- CaCo2BP (space group I4mm): DFT-r2SCAN bare intraband plasma frequency ħω_p 3.44 eV, lowest of the three principal unscreened plasma energies 3.17 eV, lowest-energy plasmon 7.28 eV, solar absorptance of an opaque sample 50 %, luminous transmittance of a 10 nm thick film 28 %, hyperbolic window width 0.00 eV
- bixbyite In2O3 (space group Ia-3), Mo on In's site, site 24d at 0.28 0 0.25: DD-RSH-CAM (remark: further charges may be stable) photoluminescence linewidth at 300 K for recombination of a valence-band hole with the defect in charge state +2 0.68 eV
- Rb₂UP₂O₈ (space group #147): r2SCAN+U distance between the nearest phosphorus and oxygen atoms 1.51 Å, distance between the nearest uranium and oxygen atoms 2.26 Å, distance between the nearest rubidium and oxygen atoms 2.79 Å
- MnCO₃ (space group #62): r2SCAN+U energy above the hull (EAH) 32 meV atom⁻¹, density ρ 3.59 g cm⁻³ [lab value: MnCO3 (rhombohedral, R-3c): density = 3.7 g/cm³ (single crystal)]
- Pt (111)/GeS monolayer: r2SCAN+rVV10 (remark: the sheet didn't stay whole) work of adhesion W_adh for rigid separation 2.466 J m-2, vertical distance between the monolayer and the surface 2.08 Å, WF of the contact 5.854 eV, sheet-induced vacuum level shift -1.281 eV
- Li2NiO2 (space group Immm): DFT-HSE06 computed energy band gap 3.78 eV
- InZn₂PdLa (space group #44): DFT-r2SCAN Re(ε) at 633 nm -4.0, Im(ε) at 633 nm 12
- YbAl2Se4 (space group Cccm): DFT-r2SCAN formation enthalpy -1.36 eV atom⁻¹
- HgAg₂SiTeSe₃ (space group #8): HSE06+SOC S_undoped(600 K) -424 μV K⁻¹, S_undoped(900 K) -287 μV K⁻¹
- ScK₃P₂ (space group #72): r2SCAN+rVV10 computed Eg (direct) 1.50 eV
- Nb₂TaC₂ (space group #71): DFT-r2SCAN average interband ε₂ between 800 and 2500 nm 25
- CaK₂Cl₄ (space group #139): PET-MAD-S 1.6+D3(BJ) (machine-learned potential) K0 22 GPa
- PtCo₆TiHf₆CaSb₇As (space group #160): DFT-r2SCAN density ρ 9.85 g cm⁻³, decomposition energy (negative if stable) 17 meV atom⁻¹, cohesive energy (E_coh) 5.11 eV atom⁻¹
- Ba3Cu2Zn2As4 (space group P-3m1): DFT-HSE06 computed energy band gap 0.42 eV
- NiHfSr₂O₆ (space group #225): DFT-PBEsol average volume per atom 11.8 A^3/atom
- ScHf2N3 (space group P-3m1), (10-10) surface, 11.0 Å film: r2SCAN+SOC work function 4.18 eV
- PdCuY₂O₆ (space group #14): r2SCAN+SOC m_orb(Cu) for M ∥ [0.64 0 1] 0.010 Bohr magnetons, m_orb(Pd) for M ∥ [0.64 0 1] 0.000 Bohr magnetons, Cu orbital magnetic moment (spin quantization axis along b) 0.056 Bohr magnetons, Pd orbital magnetic moment (spin quantization axis along b) 0.003 Bohr magnetons
- ZnO (space group #186), vacancy-assisted diffusion of substitutional tin on zinc sites, wurtzite, q=0: DFT-r2SCAN E_mig within the (0 0 1) plane 1.37 eV, energy at the top of the highest solute-atom jump 1.09 eV, activation barrier for 3D migration (upper bound) 1.53 eV
- TiSc₂O₅ (space group #36): DFT-r2SCAN distance between the nearest titanium and oxygen atoms 1.83 Å, distance between the nearest scandium and oxygen atoms 1.99 Å
- Rh₂RuLa₈ (space group #12): DFT-r2SCAN Re(ε) at 633 nm -5.2, Im(ε) at 633 nm 18
- Co₂Y₂La (space group #15): DFT-r2SCAN formation enthalpy 0.02 eV atom⁻¹
- AgPd₇ (space group #225): DFT-r2SCAN maximum on-site magnetic moment 0.30 Bohr magnetons, net magnetization 0.19 T, absolute spin polarisation at the Fermi level 36 %, magnetic energy difference ΔE = E_other − EFM (lowest-energy other order) 5 meV per magnetic atom
- Li₂MoO₆Te (space group #14): vdW-DF3-opt2 average volume per atom 12.1 A^3/atom [lab value: volume = 12.17 Å³/atom (293 K, diffraction)]
- Cu2ScO4 (space group C2/c): r2SCAN+U maximum on-site magnetic moment 0.63 Bohr magnetons, net magnetization 0.00 T, magnetic energy difference ΔE = E_other − EFM (lowest-energy other order) -5 meV per magnetic atom
- Ba3CdTa2O9 (space group P-3m1), Ta vacancy: r2SCAN with HSE06 band edges zero-phonon transition energy for hole capture by the q = -2 defect 2.70 eV, Franck–Condon relaxation energy on hole trapping by the -2 charge state 1.81 eV, mean phonon energy Eph for capture of a hole by the -2 charge state 28 meV, S (Huang–Rhys, lower bound) for h⁺ capture at q = -2 65.0, classical nonradiative hole-trapping barrier (defect charge -2 before capture) 0.11 eV, peak emission energy Eem for hole capture at charge -2 (if radiative) 0.89 eV
- TaGaO₄ (space group #30), 300 K: DFT-r2SCAN cutoff frequency for 50% of the phonon heat transport in 100 nm grains 91 cm⁻¹, cutoff frequency for 90% of the phonon heat transport in 100 nm grains 327 cm⁻¹
- Ni₄HfSc₂Ge₄ (space group #71): DFT-r2SCAN imaginary part of the dielectric constant due to interband transitions at 0.5 eV 37, imaginary part of the dielectric constant due to interband transitions at 0.75 eV 25, imaginary part of the dielectric constant due to interband transitions at 1 eV 29, imaginary part of the dielectric constant due to interband transitions at 1.25 eV 30, imaginary part of the dielectric constant due to interband transitions at 1.5 eV 24, imaginary part of the dielectric constant due to interband transitions at 2 eV 19
- TiAgLi₂F₈ (space group #65): DFT-r2SCAN energy above the hull (EAH) 47 meV atom⁻¹, cohesive energy (E_coh) 4.39 eV atom⁻¹, density ρ 3.79 g cm⁻³
- V₃TeI₄Br₃ (space group #1): r2SCAN+U+rVV10 formation enthalpy -0.69 eV atom⁻¹
- BiAgSCl₂ (space group #63), fluorine atom occupying a sulfur lattice site, at the allowed chemical potentials that minimize its formation energy: r2SCAN with HSE06 band edges E_form at the VBM (q = +1) -0.25 eV, E_form at the VBM (q = 0) 1.30 eV, E_form at the VBM (q = -1) 2.95 eV
- Fe₃B (space group #62), (010)-oriented surface, film 6.5 angstroms in thickness: DFT-r2SCAN γ_surf 2.95 J m-2
- B₆As (space group #63): the RPA on formation and cohesion (on r2SCAN's orbitals) cohesive energy in the random-phase approximation 5.40 eV atom⁻¹